First-principles data

With DFT (PBEsol), we obtain for AlSrGeH (P3m1) an a-axis lattice constant of 4.232 Å, a unit-cell parameter c of 4.840 Å, a calculated density of 4.164 g/cc, a mean nearest-neighbour distance of 2.122 Å and a closest atom–atom distance of 1.756 Å. Experimentally, it has a = 4.242 Å (295 K, powder X-ray diffraction).

Calculations on K3Ag3As2 (R-3m) with DFT (PBE) yield a calculated density of 4.27 g/cc, a decomposition energy ΔEd (compound minus competing phases) of -52 meV per atom and an E_coh of 2.39 eV atom⁻¹.